Q: What does DFT-PBEsol give for the (10-10) surface of Ti6N2O [P-31m] (4.5 Å film)?
A: The electronic DOS in a window of about ±0.2 eV centered on the Fermi energy is 0.722 states/eV per atom.

Experimentally, Co0.75Mn0.25 (alloy, Fm-3m) has an ordered moment of 0.6 μB (for Co, average moment).
Task: estimate the DFT-r2SCAN result for MnCo3 [P63/mmc].
Answer: electronic DOS in a window of about ±0.2 eV centered on the Fermi energy 0.866 states/eV per atom, spin polarization ratio near the Fermi energy -66.28 % and largest on-site spin moment 3.475 μ_B

Q: What does r2SCAN+rVV10 give for Mg2RhZr [P4mm, No. 99]?
A: The electronic DOS in a window of about ±0.2 eV centered on the Fermi energy is 0.659 states/eV per atom and the average Fermi velocity is 2.982 10⁵ m/s.

Q: What does r2SCAN+D3(BJ) give for NbSiTi (10-10) [P-62m, No. 189] (17.6 Å thick layer)?
A: The electronic DOS in a window of about ±0.2 eV centered on the Fermi energy is 0.609 states/eV per atom.